r2SCAN meta-GGA predicts that the (011) surface of InVO4 in Cmcm has a surface ionization potential (IP) of 7.91 eV.
PBEsol + spin-orbit coupling predicts that CaIrSi3 in I4mm has a temperature coefficient of resistivity at 300 K of 0.38 % per K, an electrical resistivity at 77 K of 4.1 uOhm cm, a ρ_wire (8 nm, 300 K, best of three axes) of 40 uOhm cm, a current-weighted MFP at 300 K of 5.5 nm, a Drude relaxation time at 300 K of 8.3 fs and a κe (Wiedemann–Franz, 300 K) of 23 W/m·K.
r2SCAN meta-GGA predicts that La₃Nb₂Ge₂ in No. 63 (remark: the magnetic order is undecided) has a largest local moment of 0.16 μ_B, a magnetisation μ0M of 0.01 T and a spin polarization ratio at the Fermi energy (absolute value) of 4 %.
r2SCAN meta-GGA predicts that Mg₂ScTaN₄ in No. 10 has a convex hull distance ΔE_hull of 24 meV per atom, a cohesion energy of 5.83 eV per atom, a ρ of 6.43 g cm⁻³ and an energy of formation including the spin-orbit interaction of -1.511 eV per atom.
MGGAC predicts that Mg5ZnO6 in P-6m2 (at 8 GPa) has a calculated smallest direct gap of 3.836 eV.
r2SCAN with HSE06 band edges predicts that a N-for-O substitution in MgSeO₄ in No. 63 (site 8g at 0.25 0.47 0.25) (remark: further charges may be stable) has an emission linewidth at 300 K for hole capture by the -1 charge state of 0.72 eV.
GGA-PBEsol predicts that Sc₅Ni in No. 12 (at 4 GPa) has a V/N of 19.7 Å3/atom.
r2SCAN+rVV10 predicts that the (0001) surface of ScSiTe3 in P-31m (ending in 3 Te over Si, from the bulk band edges) has a surface ionization potential (IP) of 5.65 eV.
r2SCAN meta-GGA predicts that InGaAl2N4 in Amm2 (-0.5% biaxial strain in the (001) plane) has a strain energy of 0.501 meV per atom and an average of the two in-plane principal stresses (tension taken as positive) of -1.246 GPa.
r2SCAN+SOC predicts that ZnAu2Al in P4/mmm (on the lattice of MgAu2Al) has a DOS within ~0.2 eV of EF of 0.245 states/eV per atom and a ⟨vF⟩ of 12.31 10⁵ m/s.
r2SCAN meta-GGA predicts that MgTa₂O₆ in No. 150 has an ordinary refractive index of 2.147 and a nc of 2.272. Experimentally, MgTa2O6 (P42/mnm) has a refractive index of 2.07 (in the basal plane, direct focusing in a polarizing microscope) and a refractive index of 2.18 (along c, direct focusing in a polarizing microscope).
r2SCAN meta-GGA predicts that Rb₂HPO₄·2H₂O in No. 14 has a calculated Eg of 5.48 eV.
r2SCAN+rVV10 gives Co(SCN)2 in C2/m a sliding barrier ΔE_slide of 3.83 meV/Å² and a sliding barrier ΔE_slide (larger value if there are two inequivalent gaps) of 3.83 meV/Å².
r2SCAN meta-GGA predicts that YAgAu in No. 107 has a mean interband ε″ (800–2500 nm) of 11.
r2SCAN meta-GGA gives La₂CoGeN in No. 11 an electric field gradient Vzz at Co of -3.04 ×10²¹ V/m², an EFG asymmetry parameter η at the Co site of 0.46, an absolute value of the nuclear quadrupole coupling constant of cobalt of 30.9 MHz, a highest-frequency Co NQR line of 6.47 MHz, an electric field gradient Vzz at Ge of -1.03 ×10²¹ V/m² and an EFG asymmetry parameter η at the Ge site of 0.57.
r2SCAN meta-GGA predicts that ZnAl₂SeS₃ in No. 1 has a highest phonon frequency ω_max of 495 cm⁻¹, a highest zone-center longitudinal optical phonon frequency of 495 cm⁻¹, a phonon band centre of 249 cm⁻¹, a Debye temperature θD from the average phonon frequency of 479 K, a widest gap in the phonon density of states of 46 cm⁻¹ and a zero-point energy of 46.4 meV per atom.
r2SCAN+rVV10 gives 1L PbI₂/1T-TaS₂ a Wad (unrelaxed) of 0.204 J/m^2, an interfacial spacing of 3.46 Å and a WF of the contact of 5.20 eV.
r2SCAN meta-GGA gives Zn₂Sn₃O₈ in No. 186 a B/G of 2.63, a compressional wave velocity of 5.73 km/s, a transverse sound velocity of 2.88 km/s, a Debye velocity of 3.23 km/s, a Debye characteristic temperature of 418 K and a minimum lattice thermal conductivity of 1.2 W/m·K.
r2SCAN meta-GGA predicts that Mg₂CdH₆ in No. 225 (on the lattice of Mg2FeH6) has an average nearest-neighbor distance ⟨dNN⟩ of 1.946 Å and a mean distance between the cadmium site and the 6 closest atoms of 1.861 Å.
r2SCAN meta-GGA gives Si3N4 in C2/m a bulk modulus B of 155 GPa. Measurements on Si3N4 (β, P63/m) find a bulk modulus of 225 GPa (ceramic, sintered with 2 wt% Al2O3 and 6 wt% Y2O3, over 99.5% dense).
PET-OMat-S (machine-learned potential) predicts that FeCoB2 in P21/m (P21/m order with 60% unlike pairs) has a V/N of 7.9 Å3/atom.
HSE06 + spin-orbit coupling predicts that holes in Ge2SeS in R3m has a peak thermoelectric power factor per relaxation time at 300 K of 5.7 ×10¹⁰ W/(m K² s), a peak thermoelectric power factor per relaxation time at 600 K of 14 ×10¹⁰ W/(m K² s) and a peak thermoelectric power factor per relaxation time at 900 K of 23 ×10¹⁰ W/(m K² s).
HSE06+D3(BJ) predicts that SnWMoS6 in Cm has a calculated Eg of 0.93 eV.
r2SCAN meta-GGA predicts that Y5Ru2Bi in I4/mcm has a real part of the dielectric function at 633 nm of 1.3 and an imaginary part of the relative permittivity at 633 nm of 20.
r2SCAN meta-GGA gives Mo2Pt in C2/m a ρλ product along the least favorable axis of 16.4 ×10⁻¹⁶ Ω m².
HSE06 hybrid DFT gives K₂AgU₂Se₆ in No. 12 a calculated smallest direct gap of 0.47 eV.
r2SCAN, harmonic gives MgAl2SiN4 in Cmc21 a highest r2SCAN phonon frequency of 973 cm⁻¹, a minimum phonon frequency at zone-boundary points that double the primitive cell (r2SCAN, imaginary shown as negative) of 134 cm⁻¹ and an edge wavenumber ratio ν_high/ν_low for the first gap in the r2SCAN lattice vibration spectrum (1 in the absence of a gap) of 1.
r2SCAN+rVV10 and PBEsol+U gives AlCrS₃ in No. 36 a low-frequency dielectric constant of 10.0.
r2SCAN+rVV10 gives C₃₂H₃₄N₄O₆ in No. 2 a N 2p orbital occupancy per atom of 3.4 and a centre of gravity of the occupied N 2p states with respect to the top of the valence band of -4.20 eV.
r2SCAN+rVV10 predicts that LaAgMgSe₃ in No. 62 has a calculated smallest direct gap of 0.89 eV.
r2SCAN meta-GGA gives Ba₈Pd₂Pt in No. 12 an elastic constant C44 of 6.9 GPa, an elastic constant C55 of 9.6 GPa, an elastic constant C66 of 13.2 GPa, an elastic constant C15 of -3.9 GPa and an elastic constant C35 of 1.3 GPa.
r2SCAN meta-GGA gives SrCaAu2Zn2 in P-3m1 a dNN(Au–Zn) of 2.61 Å, a dNN(Ca–Zn) of 3.16 Å and a dNN(Sr–Au) of 3.40 Å.